Crystal; Space group; Case; Functional; Remark; Result; observed
HfPd2Al; Fm-3m; on the lattice of HfCu2Al; PBEsol; -; bulk modulus B_0 272 GPa; -
B4 MgO; -; -; PBEsol; -; bulk modulus B_0 114 GPa; MgO (phase not stated): bulk modulus 163.9 GPa (single crystal, 173 K, from single-crystal elastic constants)
cubic RhPS; P213; -; r2SCAN+rVV10; -; CBM effective mass 1.54 m_0; -
Sb4Se3Te3; Cm; sheet, 2 layers; LDA; -; cleavage energy E_cl 0.32 J/m²; -
rhombohedral Pb3CdS4; R-3m; -; PET-OMAD-S (machine-learned potential); -; "modulus of rigidity (Hill average) 23.52 GPa; E_Hill 62.34 GPa; C11 84.82 GPa; C12 44.70 GPa; C13 47.96 GPa; C33 84.91 GPa"; -
orthorhombic TlBiF4; Immm; -; r2SCAN+rVV10; -; V/N 15.8 Å3/atom; -
tetragonal Cs2YbCl4; I4/mmm; -; r2SCAN+rVV10; -; "density 3.97 g cm⁻³; energy above the convex hull of competing phases 5 meV per atom; cohesion energy 3.82 eV per atom"; -
tetragonal MgBeSiO4; I-4; -; r²SCAN; -; magnetic moment 0.00 μ_B/atom; -
monoclinic Eu2Os3B5; C2; -; r²SCAN; -; V/N 14.3 Å3/atom; volume 14.34 Å³/atom (diffraction)
tetragonal Ca2FePt7P3; I-4m2; double counting: fixed, kelvin: 600; PBEsol+DMFT at 600 K with a fixed double counting; -; smaller of the magnetic-ion shares of the valence and conduction band edge states in DMFT, taken as 0 when no gap exists or a wide band sets it 0.0 %; -
monoclinic Cu2SiSe3; Cc; -; r²SCAN; -; formation energy per atom -0.35 eV per atom; -
tetragonal Na2BeF4; I-42m; -; r2SCAN+rVV10; -; V/N 14.8 Å3/atom; Na2BeF4 (P21/c): volume 12.51 Å³/atom (diffraction)
triclinic RbAlTe2O8; P-1; -; r²SCAN; -; formation energy per atom -1.54 eV per atom; -
orthorhombic YPtCd2; Pnma; -; r²SCAN; -; "density 9.65 g cm⁻³; energy above the convex hull of competing phases 54 meV per atom; cohesion energy 3.66 eV per atom; total DOS at the Fermi energy 0.39 per eV per atom"; -
trigonal InAl2As3; P3m1; -; HSE06@PBE; -; computed electronic band gap 1.58 eV; -
AlSb; F-43m; +1.5% biaxial strain in the (111) plane; PBEsol; doubtful; static relative permittivity 13.7; unstrained AlSb (F-43m): static permittivity 11.21 (300 K, from infrared measurement)
SrMg2N2; P-3m1; +1.6% uniaxial strain along [11-20]; PBEsol; -; "lowest zone-center optical phonon frequency (negative if imaginary) 132.5 cm^-1; average lattice thermal conductivity at room temperature 8.958 W/m·K; phonon thermal conductivity κ_ph in the plane normal to c at room temperature 9.996 W/m·K; phonon thermal conductivity along the c-axis at room temperature 6.881 W/m·K; mean phonon thermal conductivity κ_ph at room temperature, excluding phonon-isotope scattering 9.081 W/m·K"; -
monoclinic Cr2VO7; P21; -; r2SCAN+U; -; "density 2.96 g cm⁻³; energy above the convex hull of competing phases 49 meV per atom"; -
cubic Sr2CrVO6; Fm-3m; -; r2SCAN+U; -; "density 5.49 g cm⁻³; energy above the convex hull of competing phases 50 meV per atom"; -
tetragonal RaCuSi2O6; P4/mmm; -; r²SCAN; -; V/N 14.6 Å3/atom; -
trigonal Ta3C2S2; P-3m1; no spin; PBE; -; V/N 16.5 Å3/atom; -
trigonal KPtC6Sb2; P3m1; -; r²SCAN; -; magnetic moment 0.00 μ_B/atom; -
hexagonal Nb4AlC3; P63/mmc; -0.75% biaxial strain in the (11-20) plane; PET-OMAD-S (machine-learned potential); -; "energy relative to the unstrained structure 1.690 meV per atom; mean in-plane stress σ_∥ (positive = tensile) -2.830 GPa"; -
cubic Tl3NbS4; I-43m; temperature: 600, doping: 21; r2SCAN's bands with HSE06's correction to the gap (with spin-orbit coupling); -; computed bandgap including spin-orbit coupling (negative if the bands overlap) 2.71 eV; -